As measured, V (Im-3m) at ambient pressure has a linear thermal expansion coefficient of 8.3 10⁻⁶/K (286 to 373 K) and a Grüneisen parameter of 1.29 (at normal volume (V/V0 = 1)). As measured, V (bcc, Im-3m) at ambient pressure has a heat capacity of 24.8 J/(mol K) (298 K) and a standard entropy of 28.9 J/(mol K) (298 K). When body-centered cubic V (pressurized to 12 GPa) is calculated with DFT-LDA, the linear CTE α_avg (300 K) is 5.979 ppm/°C, the heat-capacity-weighted average of the mode Grüneisen parameters at 300 K is 1.359, the Cp(300 K) is 24.05 J/(mol K) and the S(298.15 K) is 28.13 J/(mol K). We ran PBEsol, quasi-harmonic to first order, at constant pressure, with the electrons' part, if any on Hf3Ta2Ga3H in P63/mcm and found that its isobaric heat capacity Cp at 300 K (PBEsol) is 210.6 J/(mol K). When SmCo2Si2 in I4/mmm is calculated with PBEsol, harmonic, at constant volume, the harmonic lattice specific heat at 298 K computed with the PBEsol functional is 108.5 J/(mol K). When BaMg5Sb4 in I-4m2 (element: Ba) is calculated with a learned potential, harmonic, on a structure that the potential relaxed and DFT didn't, the first phononic band gap edge ratio from a machine-learned interatomic potential (upper/lower, 1 when there is no gap) is 1.18, the MLIP zero-point energy E_ZPE is 28.6 meV per atom, the vibrational entropy at 298 K by a learned potential is 377 J/(mol K), the Ba phonon band center (MLIP) is 56 cm-1 and the one-dimensional root-mean-square displacement of barium at 298 K (MLIP) is 0.149 Å. When Lu2InH2 in I4/mmm (element: In) is calculated with r2SCAN, harmonic, the upper bound over lower bound of the lowest forbidden phonon frequency range (DFT-r2SCAN, 1 if there is none) is 6.22, the vibrational zero-point energy at the r²SCAN level is 90.9 meV per atom, the harmonic vibrational entropy at 298 K from r2SCAN is 134.0 J/(mol K), the In phonon band center from r2SCAN is 112 cm-1, the r²SCAN average force constant of indium is 92 N/m and the one-dimensional root-mean-square displacement of indium at 0 K from r2SCAN is 0.0386 Å. We ran a learned potential, harmonic, at constant volume, on a structure that the potential relaxed and DFT didn't on Ba3CaNd8Pd4O20 in I4 (element: Ca) and found that its harmonic heat capacity at 298 K by a learned potential is 752 J/(mol K). We ran PET-OMAD-S (machine-learned potential) on Ca3Tl2Cd in P-3m1 and found that its linear CTE α_avg (300 K) is 22.19 ppm/°C, its heat-capacity-weighted average of the mode Grüneisen parameters at 300 K is 1.597, its Cp(300 K) is 150.54 J/(mol K) and its S(298.15 K) is 278.64 J/(mol K). We ran r2SCAN, quasi-harmonic to first order, at constant pressure, with the electrons' part, if any on CoNiBeSi in P42/mmc and found that its heat capacity at constant pressure at 300 K (r2SCAN) is 85.2 J/(mol K). As measured, LaAgSb2 (P4/nmm) has a linear thermal expansion coefficient of 15 10⁻⁶/K (single crystal, 300 K, capacitive dilatometry of Bud'ko et al.). When LaAgSb2 in P4/nmm is calculated with DFT (PBEsol), the lowest ω_opt(Γ) (< 0 if imaginary) is 54.30 cm-1, the linear CTE α_avg (300 K) is 13.65 ppm/°C, the heat-capacity-weighted average of the mode Grüneisen parameters at 300 K is 1.765, the Cp(300 K) is 100.40 J/(mol K) and the S(298.15 K) is 176.52 J/(mol K). We ran PET-OMAD-S (machine-learned potential) on Ga2AlSb3 in I-4m2 and found that its lowest ω_opt(Γ) (< 0 if imaginary) is 54.15 cm-1, its linear CTE α_avg (300 K) is 6.462 ppm/°C, its heat-capacity-weighted average of the mode Grüneisen parameters at 300 K is 0.690, its Cp(300 K) is 141.42 J/(mol K) and its S(298.15 K) is 222.78 J/(mol K). In the lab, LiTaO3 (R3c) shows a linear thermal expansion coefficient of 4.1 10⁻⁶/K (single crystal, along c), a linear thermal expansion coefficient of 16.1 10⁻⁶/K (single crystal, in the basal plane, 298 K), a heat capacity of 102 J/(mol K) (single crystal) and a standard entropy of 90 J/(mol K) (hexagonal, 298 K). When LiNbO3-type LiTaO3 is calculated with DFT (PBEsol), the linear CTE α_avg (300 K) is 10.99 ppm/°C, the in-plane (⊥ c) coefficient of linear thermal expansion at 300 K is 15.60 ppm/°C, the linear expansion coefficient α∥c at 300 K is 1.768 ppm/°C, the heat-capacity-weighted average of the mode Grüneisen parameters at 300 K is 1.427, the Cp(300 K) is 96.40 J/(mol K) and the S(298.15 K) is 91.85 J/(mol K). When TlSbTe2 in P-1 is calculated with a learned potential, harmonic, on a structure that the potential relaxed and DFT didn't, the first phononic band gap edge ratio from a machine-learned interatomic potential (upper/lower, 1 when there is no gap) is 1.15, the MLIP zero-point energy E_ZPE is 14.6 meV per atom and the vibrational entropy at 298 K by a learned potential is 214.0 J/(mol K). We ran PBEsol, harmonic on LiBe3GaS5 in P1 and found that its PBEsol first phonon gap edge ratio (upper/lower, 1 if gapless) is 1.13, its ZPE (PBEsol) is 63.7 meV per atom and its phonon entropy at 298 K calculated with the PBEsol functional is 191 J/(mol K). In the lab, ZrO2 (baddeleyite, P21/c) at ambient pressure shows a heat capacity of 56.1 J/(mol K) (298 K). In the lab, ZrO2 (monoclinic, P21/c) at ambient pressure shows a linear thermal expansion coefficient of 8 10⁻⁶/K (approximate) and a standard entropy of 50.32 J/(mol K) (298 K). We ran PET-OMAD-S (machine-learned potential) on m-ZrO2 (pressurized to 6 GPa) and found that its lowest ω_opt(Γ) (< 0 if imaginary) is 177.3 cm-1, its linear CTE α_avg (300 K) is 5.933 ppm/°C, its heat-capacity-weighted average of the mode Grüneisen parameters at 300 K is 0.903, its Cp(300 K) is 56.04 J/(mol K) and its S(298.15 K) is 48.57 J/(mol K). When Ca2LaAlO5 in P4mm is calculated with PBEsol, quasi-harmonic to first order, at constant pressure, the isobaric heat capacity Cp at 300 K (PBEsol) is 186.3 J/(mol K). When SrCa3O4 in Pm-3m is calculated with PET-OMAD-S (machine-learned potential), the linear CTE α_avg (300 K) is 13.41 ppm/°C, the heat-capacity-weighted average of the mode Grüneisen parameters at 300 K is 1.700, the Cp(300 K) is 177.28 J/(mol K) and the S(298.15 K) is 186.80 J/(mol K).